First-principles data

Compound & Symmetry & Functional & Remark & Result & experiment \\
\hline
Ga2MgO6V & P1, no. 1 & hybrid DFT (HSE06) & - & magnitude of the largest V magnetic moment within atomic spheres 0.77 Bohr magnetons & - \\
CuO14S2Tb2Te2 & P-1, no. 2 & hybrid DFT (HSE06) & 4f moments left out & magnitude of the largest Cu magnetic moment within atomic spheres 0.76 Bohr magnetons & - \\
CuO3Se & C2/m, no. 12 & hybrid DFT (HSE06) & - & magnitude of the largest Cu magnetic moment within atomic spheres 0.75 Bohr magnetons & CuO3Se (monoclinic, P21/c): ordered moment 0.46 μB (for Cu, 1.5 K, neutron diffraction) \\
FeKO8Tc2 & C2/m, no. 12 & hybrid DFT (HSE06) & - & magnitude of the largest Fe magnetic moment within atomic spheres 3.48 Bohr magnetons; magnitude of the largest Tc magnetic moment within atomic spheres 0.21 Bohr magnetons & - \\
Fe5Na3O9 & C2/c, no. 15 & hybrid DFT (HSE06) & - & magnitude of the largest Fe magnetic moment within atomic spheres 4.03 Bohr magnetons; magnitude of the largest O magnetic moment within atomic spheres 0.12 Bohr magnetons & - \\
Ba2Co4O11Tb2 & P2, no. 3 & hybrid DFT (HSE06) & 4f moments left out & magnitude of the largest Co magnetic moment within atomic spheres 2.74 Bohr magnetons; magnitude of the largest O magnetic moment within atomic spheres 0.13 Bohr magnetons & - \\
Bi3IrO7 & Cmcm, no. 63 & hybrid DFT (HSE06) & - & magnitude of the largest Ir magnetic moment within atomic spheres 0.44 Bohr magnetons & - \\
AgO6Pt3 & Cmmm, no. 65 & hybrid DFT (HSE06) & - & magnitude of the largest Ag magnetic moment within atomic spheres 0.36 Bohr magnetons; magnitude of the largest O magnetic moment within atomic spheres 0.21 Bohr magnetons & - \\
F6MoNaRb2 & Fm-3m, no. 225 & hybrid DFT (HSE06) & - & magnitude of the largest Mo magnetic moment within atomic spheres 1.73 Bohr magnetons & - \\
Cl3HSc2 & C2/m, no. 12 & hybrid DFT (HSE06) & - & magnitude of the largest Sc magnetic moment within atomic spheres 0.25 Bohr magnetons & - \\
La2NiS5Sc & Cmc21, no. 36 & hybrid DFT (HSE06) & - & magnitude of the largest Ni magnetic moment within atomic spheres 0.90 Bohr magnetons & - \\
Rb2WMoN4 & I-4 & hybrid DFT (HSE06) & - & magnitude of the largest Mo magnetic moment within atomic spheres 0.14 Bohr magnetons & - \\